DFT results

With PBEsol+U, we obtain for the nickel oxide NiO (space group R-3m, no. 166) a largest spin moment on one atom of 1.728 μB. In the lab, NiO (R-3m) shows an ordered moment of 1.8 μB (NaCl type, rhombohedrally distorted, for Ni). With LDA, we obtain for a neutral C vacancy in Y2CI2 (space group R-3m) (35-atom cell) a largest spin moment on one atom of 0.000 μB. Calculations on TiMn2Pt intermetallic (space group P4/mmm, no. 123) (90° spiral spin structure) with LDA yield a largest spin moment on one atom of 1.747 μB and an energy relative to the parallel start of -2.494 meV per Mn atom. Calculations on DyOCl (space group P4/nmm, no. 129) with PBE0 yield a largest spin moment on one atom of 4.926 μB. Experiment gives it an ordered moment of 10.1 μB (tetragonal PbFCl-type, for Dy, 3.5 K, powder neutron diffraction). With GGA-PBEsol, we obtain for TiNiPb intermetallic (space group F-43m, no. 216) (fixed TiPtPb cell) a largest spin moment on one atom of 0.000 μB, a Poisson's ratio (Hill average) of 0.228, a longitudinal speed of sound in a polycrystal of 3.620 km/s, a transverse speed of sound in a polycrystal of 2.149 km/s and an elastic Debye temperature of 259.2 K. Calculations on the vanadium selenide VSe (space group P6_3/mmc, no. 194) (-0.8% (0001) biaxial strain) with HSE (remark: not the ground state) yield a largest spin moment on one atom of 2.732 μB, an energy relative to the unstrained cell of 1.198 meV/atom and a mean in-plane stress, positive in tension of -1.244 GPa. With rev-vdW-DF2+SOC, we obtain for FePdSe4 (space group C2/m) (spins up-up-down) a largest spin moment on one atom of 1.183 μB and a largest orbital moment on one atom, in size of 0.088 μB. With rMGGAC, we obtain for VMo2S4Se2 (space group P3m1, no. 156) a largest spin moment on one atom of 1.130 μB.